Task: estimate the r2SCAN+rVV10 result for C2H2CdClN3 (space group C2/c, #15).
Answer: effective hole mass along the crystallographic c axis 3.1 m0, hole effective mass along the b axis 3.3 m0 and hole effective mass perpendicular to the bc plane 5.8 m0

Task: estimate the GGA-PBEsol result for SnSi2Ge3 (space group P3m1) (-1% biaxial strain in the (0001) plane).
Answer: perpendicular strain ε_⊥ along the (0001) normal 0.500 %

Q: What does r²SCAN give for Sr2Pt3Si5 (space group Ibam)?
A: The volume per atom is 18.1 Å³/atom.

Q: What does r²SCAN give for Ti3VRu (space group R3m)?
A: The rigidity modulus is 75 GPa and the E is 193 GPa.

Task: estimate the HSE result for a F substitutional on O paired with a S substitutional on O in B4 ZnO.
Answer: pairing energy (> 0 is attractive) for (F_O-S_O)^{+1} from F_O^{+1} + S_O^{0} 0.04 eV

Task: estimate the r²SCAN result for La3NiO (space group Pm-3m, #221).
Answer: mean density of states in a window of roughly ±0.2 eV centred on E_F 1.223 states/eV per atom

Task: estimate the PBEsol + spin-orbit coupling result for D023 Al3Hf.
Answer: plasma frequency along the a axis 4.9 eV and plasma frequency ω_p along c 3.5 eV

Task: estimate the r²SCAN result for AuCa2SrBa (space group P4/mmm, #123).
Answer: Ba 5d PDOS at E_F (states/eV/Ba atom) 0.95, Sr 4d PDOS at E_F (states/eV/Sr atom) 0.84, Ca 3d PDOS at E_F (states/eV/Ca atom) 0.38 and Au 5d PDOS at E_F (states/eV/Au atom) 0.028

Task: estimate the HSE result for AlGa4BAs6 (space group P3m1, #156) (ε_biax = +1% in the (11-20) plane).
Answer: perpendicular strain ε_⊥ along the (11-20) normal -0.574 %

Task: estimate the PBEsol + spin-orbit coupling result for In4Au3La (space group P4/mmm, #123).
Answer: unscreened plasma frequency 5.0 eV, root mean square electron velocity on the Fermi surface 0.72 ×10⁶ m/s, N_↑(E_F) + N_↓(E_F) 0.43 per eV per atom, total e–ph coupling constant 0.49, λ_tr 0.47 and phonon energy at which the cumulative transport electron-phonon coupling reaches half its total 7.4 meV

Q: What does HSEsol give for RhMnTiSi (space group F-43m, #216)?
A: The incompressibility is 259 GPa.

Task: estimate the r2SCAN+U result for CaMnO3 (space group Cmcm).
Answer: calculated band gap E_g 1.03 eV
Experiment gives CaMnO3 (Pnma) an optical gap of 1.55 eV (at room temperature, from the onset of optical conductivity).

Task: estimate the r2SCAN with HSE06's shift result for amorphous Zr0.39Ti0.35Si0.26Ox (remark: a learned potential made the glass).
Answer: calculated Tauc optical gap 4.520 eV and refractive index n at λ = 633 nm 2.048

Q: What does r²SCAN give for IrSr2SiSe6 (space group P21, #4)?
A: The density ρ is 5.27 g/cm3, the formation energy with respect to competing phases is 82 meV per atom, the cohesive energy is 4.23 eV per atom and the electronic density of states at the Fermi level N(E_F) is 0.15 per eV per atom.

Q: What does r2SCAN+rVV10 with HSE06 band edges give for a P63/mmc InGaO3(0001)/I4/mmm Bi2O2Se(112) heterostructure?
A: The hole barrier from the film into the substrate is -1.96 eV.

Task: estimate the r2SCAN + spin-orbit coupling result for ZnIBr2 (space group P1).
Answer: VB spin splitting 5 meV, spin-splitting parameter α of the valence band 0.09 eV Å, SOC-induced conduction-band spin splitting 0.00 meV and linear spin-splitting coefficient of the conduction band 0.05 eV Å